Calculated properties

NASICON-type TlTi₂(PO₄)₃; r2SCAN shifted to the HSE06 gap; refractive index at long wavelengths: 1.92; electronic permittivity: 3.68; refractive index at 589 nm: 1.98; birefringence at long wavelengths: 0.062; birefringence at 589 nm: 0.073; Abbe number: 20
SrAg2SnS3Se [P1]; PBE0-1/3; computed widest gap near the Fermi level: 2.289 eV; computed gap between filled and empty levels: 2.289 eV
CdSe0.375Te0.625 [P63mc], random alloy; r2SCAN+rVV10; mean nearest neighbour distances (Cd–Se): 2.67 Å; mean nearest neighbour distances (Cd–Te): 2.81 Å
Ra₂AlCmO₅ [P2₁/m]; r2SCAN; field gradient Vzz (Al): -1.11 ×10²¹ V/m²; field gradient's asymmetry (Al): 0.44; quadrupole coupling size (Al): 3.95 MHz; highest NQR line (Al): 1.14 MHz
Ni2Si [P4/nmm]; r2SCAN; elastic constant (C11): 246 GPa; elastic constant (C12): 191 GPa; elastic constant (C13): 146 GPa; elastic constant (C33): 384 GPa; elastic constant (C44): 47.9 GPa; elastic constant (C66): 120 GPa
C₁₃H₁₀O₃S₄ [P1̄]; r2SCAN+rVV10; energy above hull: 300 meV/atom; cohesive energy: 4.88 eV/atom; density: 1.62 g/cm³
Sr₂Zn₅Al₃ [P4̄m2]; r2SCAN; states at the Fermi level per eV per atom of its element (Sr 4d): 0.72; states at the Fermi level per eV per atom of its element (Zn 3d): 0.010; states at the Fermi level per eV per atom of its element (Al 3p): 0.39
XeF3 [P21/c]; r2SCAN+D3(BJ); volume: 18 Å³/atom
Al₀.₆₂₅Ga₀.₃₇₅As₀.₂₅Sb₀.₇₅–InP heterointerface grown on InP(001); HSE06+SOC; electron barrier from the first layer into the second: -0.678 eV; hole barrier from the first layer into the second: 0.860 eV; computed first layer's gap: 1.20 eV; computed second layer's gap: 1.38 eV
C₁₇H₁₆N₂S [P1̄]; r2SCAN+rVV10; bulk modulus: 13 GPa
YPt₂ZnGa [I4̄m2]; r2SCAN; field gradient Vzz (Ga): -2.86 ×10²¹ V/m²; field gradient's asymmetry (Ga): 0.00; quadrupole coupling size (Ga): 11.8 MHz; highest NQR line (Ga): 5.91 MHz
Sr3InP3 [Pnma], electrons; HSE06+SOC; highest power factor over relaxation time (300 K): 6.2 ×10¹⁰ W/(m K² s); highest power factor over relaxation time (600 K): 18 ×10¹⁰ W/(m K² s); highest power factor over relaxation time (900 K): 28 ×10¹⁰ W/(m K² s)
Fm-3m Ni(100) on Ibam SiS2(010); r2SCAN+rVV10 (remark: this method failed a lab check: work of separation); work of separation: 1.81 J/m²
Mg₂CdZnO₄ [P4̄m2], uniaxial strain ε = -1% along [001]; r2SCAN; computed band gap: 1.9 eV
K₂Dy₂NpSe₆ [C2/m]; r2SCAN+rVV10; volume: 31 Å³/atom
amorphous silicon barium aluminum boron oxynitride (Ba/(Si+Ba+Al+B) = 0.06, Al/(Si+Ba+Al+B) = 0.05, B/(Si+Ba+Al+B) = 0.05, N/(N+O) = 0.41); r2SCAN+rVV10 (remark: a learned potential made the glass); longitudinal speed of sound: 7.20 km/s; transverse speed of sound: 4.21 km/s
Mn3Ag0.75Cu0.25N [Pm-3m], random alloy; r2SCAN; mean sizes of spin moments in atomic spheres (Mn): 3.27 μB; mean sizes of spin moments in atomic spheres (N): 0.07 μB
V₂Ru₃Te [I4/mmm]; r2SCAN; net magnetic moment: 0.0 μB/atom
ZnIn₂Te₂Se₂ [P1]; r2SCAN+rVV10; electron mass (at 6° from [01−1]): 0.12 m_e; electron mass (at 13° from a): 0.14 m_e; electron mass (at 21° from [111]): 0.19 m_e
Li₂TlCeBr₆ [R3]; r2SCAN+U; formation energy: -1.8 eV/atom
BiTa₇O₁₉ [P6̄c2], Bi 4f7/2 core level; HSE06; binding energy from the valence band top: 155.51 eV
KTiSn₂Cl₈ [P2/m]; r2SCAN+U+rVV10; electron density of states mass: 2.0 m_e; effective density of conduction states at 300 K: 7e+19 per cm³; distance to the next conduction band of its spin: 0.09 eV; hole mass: 11 m_e; hole density of states mass: 11 m_e; effective density of valence states at 300 K: 8.7e+20 per cm³
Ba₃InTe₂O₉ [P3̄m1]; r2SCAN; colour CIELAB (L*): 51; colour CIELAB (a*): -1; colour CIELAB (b*): 18; colour CIELAB (C*): 18
BaCdSbF [P4/nmm], (101) surface plane, Sb-terminated, with CdF beneath; r2SCAN+rVV10; filled surface states above valence top: 0.17 eV; tensile surface stress averaged over directions: 0.4 N/m
Fe₂WAl [P4/mmm]; r2SCAN; net magnetic moment: 0.0 μB/atom
KCuS [Pnma], substitutional N impurity at the S site (NS); r2SCAN+rVV10 with HSE06 band edges; emission width at 300 K (hole capture at charge -1): 0.33 eV
TaFeP [Pnma]; HSE06+SOC; undoped Seebeck coefficient (c, 300 K): 5 μV/K; undoped Seebeck coefficient (c, 600 K): 9 μV/K; undoped Seebeck coefficient (c, 900 K): 13 μV/K
C₆H₁₅Cl₃CuN₂O [Pna2₁], pressure: 0.5 GPa; rVV10; lattice constant a: 15.84 Å; lattice constant b: 7.461 Å; lattice constant c: 8.900 Å; density: 1.902 g/cm³; mean distance to the nearest neighbour: 1.242 Å; shortest distance from O to its first shell of neighbours: 0.996 Å; vs measured: C6H15Cl3CuN2O (Pna21): a = 15.847, b = 7.682, c = 8.976 Å (93 K, diffraction, on the paper's own axes)
Hf₂PdIr [Fm3̄m], in the Hf₂MnIr lattice; r2SCAN+rVV10; computed band gap: 0.0 eV
Ti₃Si₄C₇ [R3m], pressure: 3 GPa; PET-OMat-S (machine-learned potential); volume: 11 Å³/atom
NaCaInBr₆ [P3̄1c]; r2SCAN+rVV10; nearest neighbours (In–Br): 2.69 Å; nearest neighbours (Ca–Br): 2.87 Å; nearest neighbours (Na–Br): 2.97 Å
Cs₄KCuO₂Se [P4/mmm]; PBEsol; computed band gap: 0.8 eV